Computed values

Crystal; Space group; System; Theory; Remark; Result; measured
Ba4TeS3; Cmmm, No. 65; -; r2SCAN and r2SCAN+rVV10; -; "optical permittivity ε_opt 4.71; lattice contribution to the static dielectric constant 8.93; real part of the refractive index 2.17; birefringence Δn 0.009; sub-gap reflectivity R 0.136; clamped-ion polarisability 37.2 Å³ per formula unit"; -
C16H12N2; P2_1/c, No. 14; -; r2SCAN+rVV10; -; "m_e* (5° from [100]) 2.9 mₑ; conduction-band effective mass along b 3.1 mₑ; electron effective mass along a direction 5° from the reciprocal axis c* 45 mₑ"; -
MgZn4Be3Te8; P-4; -; DFT (r2SCAN); -; volume per atom 26.8 A^3/atom; -
amorphous InGaZnO4; -; interstitial Pt; hybrid DFT (HSE06); "this method missed its lab check; a learned potential made the glass; often inside a band"; standard deviation of the vertical +2 → +3 trap level above the valence band edge, taken over sites 0.17 eV; -
Mg3CrN4; Pmn21; at 600 K; DFT (r2SCAN); -; "median MFP of heat-carrying phonons 39 nm; median heat-carrier speed 4.2 km/s; median relaxation time τ of the heat carriers 7.9 ps"; -
zircon-type yttrium arsenate; I4_1/amd, No. 141; As-site vacancy; r2SCAN with HSE06 band edges; further charges may be stable; "no. of unpaired electrons for defect charge +2 1; no. of unpaired electrons for defect charge +1 0.00; no. of unpaired electrons for defect charge 0 1; no. of unpaired electrons for defect charge -1 0.00; no. of unpaired electrons for defect charge -3 0.00"; -
SmCu4Ag; F-43m; -; DFT (r2SCAN); -; "average Bader volume of Sm 16.8 Å3; average Bader volume of Cu 13.8 Å3; average Bader volume of Ag 19.0 Å3"; -
Ba2Pd4AuP3; P-4m2, No. 115; -; DFT (r2SCAN); -; average DOS within approximately ±0.2 eV of the Fermi level 0.490 states/eV per atom; -
Pb2CdS3; Immm; +4.5% biaxial strain in the (001) plane; hybrid DFT (HSE06); -; minimum optical phonon frequency ω_min at the Γ point (imaginary modes negative) -95.79 cm^-1; -
ZnSb(010)/BiS2(10-1) heterointerface; -; -; r2SCAN+rVV10 with HSE06 band edges; -; valence band offset (ZnSb relative to BiS2) 0.64 eV; -
Np2O2S; P-3m1, No. 164; -; DFT (r2SCAN); -; "magnitude of the S quadrupole coupling constant 2.31 MHz; maximum sulfur nuclear quadrupole resonance (NQR) frequency 1.16 MHz"; -
BaFe2AsN2; P2_1/m, No. 11; -; DFT (r2SCAN); elastically unstable; "single-crystal elastic constant C44 2.8 GPa; single-crystal elastic constant C55 25.4 GPa; single-crystal elastic constant C66 3.7 GPa; single-crystal elastic constant C15 3.5 GPa; single-crystal elastic constant C25 -7.6 GPa; single-crystal elastic constant C35 7.3 GPa"; -
indium tantalate; C2/m, No. 12; -; DFT-PBEsol; -; "minimum optical phonon frequency ω_min at the Γ point (imaginary modes negative) 67.54 cm^-1; mean electronic dielectric constant ε_∞ 4.277; mean long-wavelength refractive index 2.068"; -
(BBrCl2)(BBr3); Pm, No. 6; -; r2SCAN+rVV10 shifted to the HSE06 gap; -; "refractive index n_b at 589 nm 1.61; RI at 589 nm (28° from the c axis) 1.84; real part of the refractive index at 589 nm with the electric field 58° off the a axis 1.87"; -
SrNb4O6; P4/mmm, No. 123; -; DFT (r2SCAN); -; "interband contribution to ε_2 at 3 eV 11; interband contribution to ε_2 at 5 eV 6.2"; -
C5H6AgClN2O4; P-1; -; r2SCAN+rVV10; -; formation energy per atom -0.10 eV/atom; -
AgAuTeSe3; P21/m; As on Se's site, site 2e at 0.4 0.25 0.35; r2SCAN+rVV10 with HSE06 band edges; -; "ε(0/-) − E_v 0.02 eV; E_c − ε(0/-) 0.21 eV"; -
La2ScPt3Ge4; P-4m2, No. 115; -; DFT (r2SCAN); -; "small-sphere absorption in water over the 400–700 nm range 16 μm²/μm³; small-sphere absorption in water over the 700–1350 nm range 6.7 μm²/μm³"; -
C2H12ClNNa2O8P2; P2_1/m, No. 11; -; r2SCAN+rVV10; -; "K/G 2.15; longitudinal speed of sound 5.03 km/s; transverse sound velocity 2.70 km/s; average sound velocity 3.01 km/s; Debye temperature 418 K; glass limit of κ_lat 1.3 W/(m·K)"; -
BiInF8; P-1; (001) surface, atoms: as cut; r2SCAN+rVV10; -; "surface IE (semilocal DFT) 10.65 eV; surface electron affinity at the semilocal level 8.45 eV"; -
Cs5Sb8; P2_1/c, No. 14; -; r2SCAN+rVV10; -; volume per atom 43.8 A^3/atom; volume 43.21 Å³/atom (diffraction)
Ga2SSe2(010) slab; Cm, No. 8; thickness t = 7.5 Å; HSE12s; -; theoretical band gap 3.17 eV; -
Cu3O2(O2); P-1, No. 2; -; hybrid DFT (HSE06); -; formation energy per atom -0.47 eV/atom; -
Zr2FePdSb2; I-42d, No. 122; T = 300 K; DFT (r2SCAN); -; "50% thermal conductivity accumulation frequency 67 cm^-1; 90% thermal conductivity accumulation frequency 144 cm^-1"; -
C14H24N2NiO15P4; C2/c; at 1 GPa; r2SCAN+rVV10; -; net magnetic moment μ 0.03 μ_B/atom; -
NiCl2O8 homobilayer; -; -; r2SCAN+rVV10; this method failed a lab check: normal stiffness; normal stiffness 40.9 GPa/nm; -
Hf3O3N2; Cm; -; DFT (r2SCAN); -; "electron effective mass m_n* (density of states) 1.7 mₑ; effective conduction band density of states (300 K) 5.8e+19 per cm³; energy of the next conduction band above the lowest one 0.04 eV; effective mass (holes) 1.5 mₑ; hole density-of-states effective mass 6.0 mₑ; effective density of states in the valence band at 300 K 3.7e+20 per cm³"; -
VNbCN; P4/nmm, No. 129; -; MACE-MPA-0 (machine-learned potential); doubtful: it relaxed to a cell whose proportions differ from the given one's by over 8%; minimum optical phonon frequency ω_min at the Γ point (imaginary modes negative) -171.7 cm^-1; -
Cu5Zn3; P4/mmm; -; DFT (r2SCAN); -; "mean atoms-in-molecules (AIM) charge on Cu -0.11 e; mean atoms-in-molecules (AIM) charge on Zn 0.19 e"; -
magnesium hexafluorogermanate; R-3, No. 148; -; DFT (r2SCAN); -; static dielectric constant ε_0 4.7; -
tetragonal BaTiO3(100) covered by Zr3Si(100); -; -; r2SCAN+rVV10 with HSE06 band edges; this method failed a lab check: a barrier's change between two metals on one substrate; "n-type Schottky barrier height 0.05 eV; p-type Schottky barrier height 3.24 eV"; -
RbAsCl6; F-43m, No. 216; -; hybrid DFT (HSE06); -; "theoretical minimum direct energy gap 1.85 eV; theoretical E_g^SOC 1.83 eV"; -